Task: estimate the GGA-PBEsol result for tristrontium silicate (No. 215).
Answer: Poisson's ratio νH in the Hill approximation 0.307, aggregate compressional wave velocity VP 5.875 km s⁻¹, speed of sound (shear waves, polycrystal) 3.103 km s⁻¹ and θD from elastic constants 413.0 K

Q: What does DFT-LDA give for CsCl-type cesium iodide (at a pressure of 2 GPa)?
A: The Poisson's ratio νH in the Hill approximation is 0.276, the aggregate compressional wave velocity VP is 2.876 km s⁻¹, the speed of sound (shear waves, polycrystal) is 1.601 km s⁻¹ and the θD from elastic constants is 156.4 K.
In the lab, CsI (CsCl type, Pm-3m) at ambient pressure shows a longitudinal speed of sound of 2.225 km/s (286 K, Hill average from single-crystal constants, ultrasonic pulse) and a transverse speed of sound of 1.276 km/s (286 K, Hill average of single-crystal elastic constants, ultrasonic pulse). In the lab, CsI (Pm-3m) at ambient pressure shows a Debye temperature of 125.6 K (from elastic constants, elastic constants at 4.2 K). In the lab, CsI (cubic, Pm-3m) at ambient pressure shows a Poisson's ratio of 0.27 (293 K, polycrystal average from single-crystal data).

Task: estimate the DFT-LDA result for Ag7Cu (Fm-3m).
Answer: Poisson's ratio νH in the Hill approximation 0.353, aggregate compressional wave velocity VP 4.348 km s⁻¹, speed of sound (shear waves, polycrystal) 2.071 km s⁻¹ and θD from elastic constants 277.9 K

Task: estimate the PET-MAD-S 1.6 (machine-learned potential) result for AgRa₂ReS₆ (No. 225).
Answer: Poisson's ratio νH in the Hill approximation 0.376, aggregate compressional wave velocity VP 3.450 km s⁻¹, speed of sound (shear waves, polycrystal) 1.539 km s⁻¹ and θD from elastic constants 177.2 K

Q: What does r²SCAN give for Ni₃AuO (No. 221)?
A: The Poisson's ratio νH in the Hill approximation is 0.379, the aggregate compressional wave velocity VP is 4.878 km s⁻¹, the speed of sound (shear waves, polycrystal) is 2.152 km s⁻¹ and the θD from elastic constants is 322.3 K.

Task: estimate the HISS result for TaIrTiAl (No. 216) (remark: not the ground state).
Answer: Poisson's ratio νH in the Hill approximation 0.258, aggregate compressional wave velocity VP 5.620 km s⁻¹, speed of sound (shear waves, polycrystal) 3.211 km s⁻¹ and θD from elastic constants 426.5 K

Q: What does GGA-PBEsol give for HfAg₂In (No. 10)?
A: The Poisson's ratio νH in the Hill approximation is 0.369, the aggregate compressional wave velocity VP is 3.470 km s⁻¹, the speed of sound (shear waves, polycrystal) is 1.580 km s⁻¹ and the θD from elastic constants is 197.9 K.